Calculated properties

When LiNiCrF6 (space group P42nm) is calculated with DFT-PBE, the magnetization M is 0.1 μB/atom.

We ran hybrid DFT (HSE06) on CuBe2AlSe4 (space group Cmc21) and found that its calculated Eg^dir is 2.96 eV and its crystal density is 4.55 g/cm3.

We ran r²SCANh on LiInS2 (space group Cm) and found that its atomic volume is 23 Å³/atom. In experiments on LiInS2 (Pna21), the volume is 22.43 Å³/atom (diffraction).

We ran DFT (r2SCAN) on TiTaAl2 (space group P4/mmm) and found that its lowest ω_opt(Γ) (< 0 if imaginary) is 137.4 1/cm, its ρph(300 K) in the ab plane is 13.73 uOhm cm, its ρph(300 K) along c is 15.97 uOhm cm, its electron-phonon coupling parameter is 0.352 and its electron mean free path at 300 K is 8.092 nm.

When otavite (CdCO3) is calculated with MS2, the calculated minimum direct band gap is 4.047 eV.

We ran DFT (r2SCAN) on CuCl (space group P42/ncm) and found that its crystal density is 3.65 g/cm3, its energy above the lowest-energy combination of other phases is 57 meV/atom and its atomization energy per atom is 3.15 eV per atom. Measurements on CuCl (F-43m) find a cohesive energy of 3.16 eV per atom (heats of formation). Measurements on CuCl (cubic, F-43m) find a density of 4.14 g/cm³ (298 K).

When body-centered tetragonal In is calculated with PW91, the electronic DOS in a window of about ±0.2 eV centered on the Fermi energy is 0.468 states/eV per atom, the mean magnitude of the group velocity on the Fermi surface is 14.26 10⁵ m/s, the directionally averaged bare plasma frequency is 9.990 eV, the intraband plasma energy for polarisation parallel to the basal plane is 10.07 eV, the Drude ħω_p (c-axis component) is 9.834 eV and the bulk resistivity × MFP, directional mean is 7.551 10⁻¹⁶ Ω m². Measurements on it find a plasma energy of 10.9 eV (unrestricted Drude plus two-Lorentz fit).

When ScAuGe (space group F-43m) (on the lattice of ScAuSn) is calculated with hybrid DFT (HSE06), the calculated VBM–CBM gap is 0.5 eV.

We ran DFT-PBEsol on L12 ScGa3 (space group Pm-3m) and found that its a-axis length is 4.052 Å, its crystal density is 6.345 g/cm3, its mean nearest-neighbour (NN) spacing is 2.865 Å, its shortest bond length from Sc to its first coordination sphere is 2.865 Å and its largest Sc–ligand distance in the first coordination shell is 2.865 Å. Experimentally, ScGa3 (Pm-3m) has a = 4.092 Å (cubic AuCu3-type, powder X-ray diffraction).

When B1 RbCl is calculated with DFT-PBE, the harmonic mean of the directional hole effective masses is 1.894 mₑ, the G_Hill is 7.64 GPa, the modulus of elasticity (Hill average) is 19.44 GPa, the c11 is 31.79 GPa and the c12 is 5.41 GPa. Experimentally, it has a shear modulus of 7.4 GPa (polycrystal, 298 K), a Young's modulus of 21 GPa (cubic, polycrystal, 293 K), a C11 of 36.4 GPa (rocksalt) and a C12 of 6.3 GPa (rocksalt).

We ran DFT (r2SCAN) on Li2BeSiS4 (space group I-42m) and found that its calculated VBM–CBM gap is 3.1 eV.

When LiNbO3 (space group Pnma) is calculated with hybrid DFT (HSE06), the magnetization M is 0.0 μB/atom.

When Lu3C4I2 (space group C2/m) is calculated with r²SCAN+rVV10, for the best-conducting or the mean polarisation, the energy of the first plasmon for the polarisation of highest conductivity or averaged over polarisations is 2.65 eV.

When AcGe2 (space group P6/mmm) is calculated with DFT-PBE, the crystal density is 7.73 g/cm3, the energy above the lowest-energy combination of other phases is 36 meV/atom, the atomization energy per atom is 4.32 eV per atom and the total density of states (TDOS) at EF is 0.62 per eV per atom.

When CaCS3 (space group R-3c) is calculated with hybrid DFT (HSE06), the E_f is -0.6 eV per atom.

When Na6Si2O7 (space group C2) is calculated with DFT (r2SCAN), the crystal density is 2.32 g/cm3, the energy above the lowest-energy combination of other phases is 74 meV/atom and the atomization energy per atom is 4.69 eV per atom.

We ran r²SCAN+rVV10 on Pd2B (space group Pnnm) and found that its magnetization M is 0.0 μB/atom.

We ran DFT-PBEsol on the neutral point defect V_Se in a sheet of Sn2SeS3 (36-atom cell, μi = μi(pure element)) (remark: doubtful: it includes the strain energy of another functional's geometry) and found that its energy of formation is 1.9 eV.

We ran DFT (r2SCAN) on MnCu (space group P4/mmm) and found that its E_f is -0.1 eV per atom.

When CeNi4Zn (space group P-6m2) is calculated with DFT (r2SCAN), the bulk modulus is 143 GPa.

When ZrPdSb (space group Pnma) is calculated with DFT (r2SCAN), the atomic volume is 20 Å³/atom. Experiment gives it a volume of 19.17 Å³/atom (diffraction).

When BaCaSi (space group Pnma) is calculated with LAK, the E_f is -0.5 eV per atom.

When the neutral point defect V_Si in zircon-type ZrSiO4 (supercell of 36 atoms) is calculated with DFT-PBEsol, the mean radial displacement of the defect's first coordination shell (positive outward) is 0.044 Å and the maximum change in position of a host atom is 0.078 Å.

When TiNbMoAl5 (space group P4/mmm) is calculated with DFT (LDA), the electronic DOS in a window of about ±0.2 eV centered on the Fermi energy is 0.608 states/eV per atom.